Calculated properties

Crystal & Space group & Case & Method & Remark & Result & measured \\
\hline
Ti4VSiSb2 & I4/mcm, tetragonal & - & DFT (r2SCAN) & - & magnitude of e²qQ/h at the Sb site 148 MHz; highest ν_NQR(Sb) 42.4 MHz & - \\
Hf2Ag & I4/mmm, tetragonal & dilute limit of In doping & DFT (r2SCAN) & it replaces Ag & ΔH_sol at saturation 0.05 eV; volume difference relative to the pure host 5.7 Å³ per solute atom & - \\
Cu2ZnGeTe3S & Cm, monoclinic & - & DFT (r2SCAN) & without scattering by electrons & r2SCAN phonon thermal conductivity in the a direction at 300 K from Boltzmann transport theory 6.89 W/(m K); BTE-calculated b-direction phonon thermal conductivity κph at 300 K in r2SCAN 7.06 W/(m K); κph ∥ c (300 K, BTE, r2SCAN) 6.33 W/(m K); isotope-pure κph at T = 300 K, averaged over directions (BTE, r2SCAN) 6.78 W/(m K); lattice thermal conductivity along the most conductive direction at 300 K (BTE, r2SCAN) 7.06 W/(m K) & - \\
LaTeCl & Pnma & - & r2SCAN+rVV10 & - & dNN(La–Cl) 3.00 Å; dNN(La–Te) 3.31 Å & - \\
Y8Ge3TeSe4 & R-3m, rhombohedral & - & r2SCAN+rVV10 & - & mean Bader charge on yttrium atoms 1.74 e; mean Bader charge on germanium atoms -2.12 e; mean Bader charge on tellurium atoms -1.48 e; mean Bader charge on selenium atoms -1.52 e & - \\
Sb2STe2 & R-3m, rhombohedral & two-dimensional crystal, 1-layer-thick film & r2SCAN+D3(BJ) & - & calculated E_gap 0.96 eV & - \\
HfTi2S & Cmcm, orthorhombic & - & DFT (r2SCAN) & - & average Bader volume per Hf atom 18.4 Å³; average Bader volume per Ti atom 13.5 Å³; average Bader volume per S atom 18.9 Å³ & - \\
YAlCO & P6_3mc, hexagonal & - & DFT (r2SCAN) & - & E above hull 23 meV/atom; atomisation energy per atom 6.38 eV per atom; calculated density 4.46 g/cc & - \\
YRh3Ge2 & P6/mmm, hexagonal & - & DFT (r2SCAN) & - & bulk resistivity times mean free path along the axis where the product is largest 45.5 ×10⁻¹⁶ Ω m² & - \\
Ta6Pd7 & R-3m, rhombohedral & using the Ta6Ni7 cell parameters & DFT-PBEsol & - & elastic tensor component C33 748.6 GPa; elastic tensor component C44 106.2 GPa; Poisson's ratio (Voigt–Reuss–Hill average) 0.348; longitudinal sound velocity vl (polycrystalline) 6.331 km s⁻¹; vt (polycrystal) 3.056 km s⁻¹; Debye characteristic temperature from elastic data 430.2 K & - \\
ScPtGa & Pnma & - & DFT (r2SCAN) & - & magnitude of e²qQ/h at the Ga site 43.5 MHz; highest ν_NQR(Ga) 21.8 MHz & - \\
double perovskite Sr2SmSbO6 & - & Sr-site La (La_Sr), optimal growth conditions for forming the defect & r2SCAN with HSE06 band edges & - & defect formation enthalpy with the Fermi energy at midgap -0.17 eV & - \\
orthorhombic caesium permanganate & - & (001)-oriented surface, t_film = 11.9 Å & SG4 & - & valence band maximum below the vacuum level 7.04 eV & - \\
Na3Y3(BO3)4 & P6_3mc, hexagonal & - & r2SCAN+rVV10 & - & atomic volume 13.5 Å³/atom & volume 13.59 Å³/atom (293 K, diffraction) \\
La3Pd2Ag4 & C2/m, monoclinic & - & DFT (r2SCAN) & - & mean Bader charge on lanthanum atoms 1.51 e; mean Bader charge on palladium atoms -1.04 e; mean Bader charge on silver atoms -0.61 e & - \\
Sc4PdCu2Al & R-3m & - & DFT (r2SCAN) & - & mean Bader charge on scandium atoms 1.48 e; mean Bader charge on palladium atoms -2.03 e; mean Bader charge on copper atoms -1.37 e; mean Bader charge on aluminum atoms -1.14 e & - \\
HgSnS & P3m1, trigonal & electron carriers & HSE06 + SOC & - & thermopower at 300 K for a doping level of 1e+18 cm⁻³ -461 μV K⁻¹; thermopower at 300 K for a doping level of 1e+19 cm⁻³ -267 μV K⁻¹; thermopower at 300 K for a doping level of 1e+20 cm⁻³ -102 μV K⁻¹; thermopower at 300 K for a doping level of 1e+21 cm⁻³ -33 μV K⁻¹ & - \\
In3GaP4 & P-43m, cubic & Ga–In antisite pair, charge: 0 & DFT (r2SCAN) & - & formation energy of a pair of neighbouring anti-site defects -0.06 eV & - \\
CrRh3 & Pm-3m, cubic & (110)-oriented surface, half a layer of Rh termination above CrRh & DFT (r2SCAN) & - & shift of the outer Rh atoms toward the vacuum, relative to the slab midplane -0.15 Å & - \\
MnPt5Zn4 & P4/mmm, tetragonal & - & DFT (r2SCAN) & - & EFG tensor eigenvalue Vzz for Mn -2.32 ×10²¹ V/m²; Mn quadrupolar asymmetry parameter ηQ 0.00; magnitude of e²qQ/h at the Mn site 18.5 MHz; highest ν_NQR(Mn) 5.56 MHz & - \\
Lu2MoO6 & C2/c, monoclinic & free holes & HSE06 + SOC & - & (S²σ/τ)_max at T = 300 K 9.5 ×10¹⁰ W/(m K² s); (S²σ/τ)_max at T = 600 K 13 ×10¹⁰ W/(m K² s); (S²σ/τ)_max at T = 900 K 15 ×10¹⁰ W/(m K² s) & - \\
Ti5TaC3 & C2/m, monoclinic & - & DFT (r2SCAN) & - & shear modulus 123 GPa; Young's modulus E 308 GPa; Poisson ratio 0.25; calculated density 6.34 g/cc; modulus of hydrostatic compression 207 GPa; elastic anisotropy (universal index) 0.25 & - \\
LaYCo2 & Amm2, orthorhombic & - & DFT (r2SCAN) & - & number of 3d electrons per cobalt atom in filled states 7.8; cobalt 3d band centre (filled states only, Fermi level at zero) -2.18 eV & - \\
Na2AcAlH8 & P2/m, monoclinic & - & DFT (r2SCAN) & - & hole eff. mass (b direction) 0.52 mₑ; m*h,a 0.58 mₑ; hole effective mass perpendicular to the ab plane 24 mₑ & - \\